Calculated properties

HSE06+D3(BJ) gives LaHBrI [P-3m1, trigonal] (using the YHBrI cell parameters) a computed band gap E_g of 3.7 eV. HSE gives RuAg3F7 [Cm, monoclinic] a computed band gap E_g of 2.6 eV. Experiment gives KIO3 (P1) an optical gap of 4.02 eV (single crystal, 298 K, optical absorption edge). BLYP predicts that rhombohedral KIO3 [R3m] has a computed band gap E_g of 2.9 eV. r²SCAN predicts that TiTaHfCo6Si6 [Fmm2, orthorhombic] has a computed band gap E_g of 0.0 eV. r2SCAN+rVV10 gives Cu2SrSiSe2Te2 [C2, monoclinic] (using the BaCu2SiSe2Te2 cell parameters) a computed band gap E_g of 1.1 eV. Experimentally, unstrained TaP (I41md) has a band gap of 0 eV (metallic, no gap). HSE gives TaP [I41md] (+1% uniaxial strain along [001]) a computed band gap E_g of 0.0 eV. Experiment gives Al2SiO5 (Pnma) a band gap of 9.1 eV (single crystal, XPS valence edge plus core-level electron energy loss onset). HSE gives Al2SiO5 [C2/m, monoclinic] a computed band gap E_g of 6.7 eV. GW (G₀W₀@PBEsol) predicts that the (010) surface of In3GaPAs3 [Cm] (6.3 Å film) has a computed band gap E_g of 1.3 eV.